Computed values

orthorhombic Co<sub>2</sub>InSc [Pmma] | DFT (r2SCAN) | logarithmic derivative of the magnetic moment with respect to volume: 0.55 | bulk modulus B: 105 GPa
NiPd3In2 [P-3m1], on the lattice of NiCu3In2 | hybrid DFT (HSE06) | lowest optical-branch frequency at the BZ center (negative for an imaginary mode): 87.68 cm⁻¹
orthorhombic As<sub>2</sub>Ba<sub>2</sub>Hg [Cmc2<sub>1</sub>], (001) plane strained biaxially by -1.6% | evGW@r2SCAN | calculated smallest direct gap: 0.480 eV
monoclinic scandium sesquioxide, +1.5% [001] uniaxial strain | DFT (PBEsol) | strain energy: 2.308 meV atom⁻¹ | uniaxial tensile stress (negative in compression): 4.471 GPa
NaHoS<sub>2</sub>(10-14) (R-3m)/KI(100) (Fm-3m) interface | r2SCAN+rVV10 with HSE06 band edges (remark: 4f levels left out) | ΔE<sub>v</sub> (film relative to the substrate): 0.617 eV | ΔE<sub>c</sub> (film relative to the substrate): -0.984 eV
monoclinic Cl<sub>2</sub>PuS<sub>2</sub> [C2/m] | hybrid DFT (HSE06) | calculated band gap: 1.36 eV
tetragonal AgAu<sub>3</sub>La<sub>2</sub>Si<sub>4</sub> [P-4m2], substitutional Pd on the Au site (5-fold site), site fraction 1/12 | DFT (PBEsol) | N(E) within ~0.4 eV of E<sub>F</sub>: 0.339 states/eV per atom
monoclinic AsCsHgSe<sub>3</sub> [P2<sub>1</sub>/c] | hybrid DFT (HSE06) | calculated band gap: 2.29 eV
cubic Be<sub>2</sub>Ta [Fd-3m] | DFT (r2SCAN) | ⟨q<sub>Bader</sub>⟩(Ta): 0.04 e | ⟨q<sub>Bader</sub>⟩(Be): -0.02 e
orthorhombic As<sub>4</sub>Ga<sub>5</sub>N [Imm2] | PET-OMAD-S (machine-learned potential) | lowest optical-branch frequency at the BZ center (negative for an imaginary mode): 58.55 cm⁻¹
monoclinic Co<sub>2</sub>LiO<sub>4</sub> [P2/m], 300 K | r2SCAN+U | median free path of the heat carriers: 21 nm | thermal-conductivity-weighted median phonon group velocity: 5.0 km s⁻¹ | thermal-conductivity-weighted median phonon lifetime: 4.3 ps
glassy silicon-nitrogen-hydrogen (72 at.% Si, 5 at.% N and 23 at.% H, mass density 2.150 g cm⁻³) | r2SCAN+rVV10 (remark: a learned potential made the glass; this method failed its lab check; its conductivities tend to be low) | Allen–Feldman κ at 100 K: 0.347 W/mK | Allen–Feldman κ at 150 K: 0.448 W/mK | Allen–Feldman κ at 200 K: 0.507 W/mK | Allen–Feldman κ at 250 K: 0.544 W/mK | Allen–Feldman κ at 400 K: 0.595 W/mK | Allen–Feldman κ at 500 K: 0.609 W/mK
orthorhombic H<sub>10</sub>Mg<sub>3</sub>Rb<sub>4</sub> [Cmce], electrons | HSE06 + SOC | Seebeck coefficient S at T = 300 K and doping concentration 1e+18 cm⁻³: -476 μV K⁻¹ | Seebeck coefficient S at T = 300 K and doping concentration 1e+19 cm⁻³: -282 μV K⁻¹ | Seebeck coefficient S at T = 300 K and doping concentration 1e+20 cm⁻³: -124 μV K⁻¹
rhombohedral yttrium oxide chloride (YOCl) [R-3m], (0001) facet, Cl termination above Y, from the bulk band edges | r2SCAN+rVV10 | surface ionisation energy: 8.23 eV
hexagonal CsLiTe [P-6m2] | DFT (PBEsol) | stiffness matrix element C33: 31.46 GPa | stiffness matrix element C44: 9.96 GPa | Voigt-Reuss-Hill Poisson ratio ν<sub>VRH</sub>: 0.240 | longitudinal wave velocity of the polycrystalline aggregate: 2.840 km s⁻¹ | v<sub>t</sub> (polycrystal): 1.661 km s⁻¹ | Debye temperature from elastic constants: 166.1 K
clinopyroxene zinc metasilicate, 600 K | DFT (r2SCAN) | lattice thermal conductivity κ<sub>L</sub> in the a direction: 1.4 W/mK | κ<sub>L</sub> along b: 1.3 W/mK | κ<sub>L</sub>,c: 3.3 W/mK
Sm₃CoSn [No. 221], using the La₃CoSn cell parameters | PET-OMat-S (machine-learned potential) (remark: without LO-TO splitting) | ω<sub>max</sub>(Γ): 142 cm⁻¹
tetragonal CrMnPd<sub>14</sub> [P4/mmm] | DFT (r2SCAN) | saturation magnetization: 0.18 T | spin polarization at the Fermi level: -46 %
trigonal Fe<sub>8</sub>HfNb<sub>3</sub> [P3m1] | r2SCAN + SOC | spin magnetization: 1.17 T
orthorhombic BaCuLaTe<sub>3</sub> [Cmcm] | r2SCAN+rVV10 (remark: without LO-TO splitting) | ω<sub>max</sub>(Γ): 155 cm⁻¹
Pd0.233Zn0.767Cu [Pm-3m], random alloy | DFT (r2SCAN) (remark: The cell didn't keep the structure that is given, since its atoms lie 0.36 Å (rms) from their sites and it was strained by 11%, so its values are those of a distorted form) | enthalpy of mixing: -46.8 meV atom⁻¹ | regular-solution interaction parameter: -0.523 eV per shared site | density: 9.11 g/cm3 | excess volume relative to Vegard's law: 1.9 %
orthorhombic BiNaSnZn [P2<sub>1</sub>2<sub>1</sub>2<sub>1</sub>] | hybrid DFT (HSE06) | calculated minimum direct band gap: 0.51 eV
rhombohedral Cd<sub>5</sub>SeTe<sub>4</sub> [R3m], (0001) plane strained biaxially by -1% | DFT-LDA | calculated smallest direct gap: 0.149 eV; vs experiment: unstrained Cd5SeTe4 (alloy, F-43m): band gap = 1.43 eV (photoluminescence)
Th2SnO5 [P4/nmm] | hybrid DFT (HSE06) | calculated minimum direct band gap: 2.49 eV